Simulation summary

formula, symmetry, case, theory, remark, result, experiment
MoWAl, "Fmm2, No. 42", at the lattice parameters of TiWAl, vdW-DF, -, calculated band gap 0.00 eV, -
Pb₅SiO₈, "P1̄, No. 2", -, rev-vdW-DF2, doubtful, electron effective mass 1.54 m_e, -
NbRu6In5, Cmmm, -, r²SCAN, -, unscreened plasma energy of free electrons 4.16 eV; least unscreened plasma energy over polarisations 3.74 eV; lowest plasmon 16.78 eV; sunlight absorbed by an opaque piece 47 %; daylight through a 10 nm film 21 %; width of hyperbolic range 0.00 eV, -
Ba2MgAg2, C2/m, -, r²SCAN, -, permittivity at 633 nm (ε1) -8.9; permittivity at 633 nm (ε2) 9.6, -
ZnGa₂Te₂Se₂, "P1, No. 1", -, r2SCAN and r2SCAN+rVV10, signs depend on the cell's orientation, Pockels coefficient (r42) -0.89 pm/V; Pockels coefficient (r23) -0.85 pm/V; Pockels coefficient (r51) 0.52 pm/V; Pockels coefficient (r11) 0.48 pm/V; Pockels coefficient (r13) 0.46 pm/V; Pockels coefficient (r33) -0.45 pm/V, -
I4/mmm Ba₂HfS₄ (110) on P6₃/mmc WSe₂ (0001), -, -, r2SCAN+rVV10, -, work of separation 0.217 J/m²; shortest distance across 3.12 Å; interface dipole 0.0170 eV, -
Sr₂OTe, "Cmcm, No. 63", -, GAM, -, formation energy -1.80 eV/atom, -
Mg3NSb, Pm-3m, at 6 GPa, PBEsol0, -, calculated smallest direct gap 2.197 eV, "Mg3NSb (Pm-3m): smallest direct gap 1.3 eV (film, 295 K, optical absorption onset)"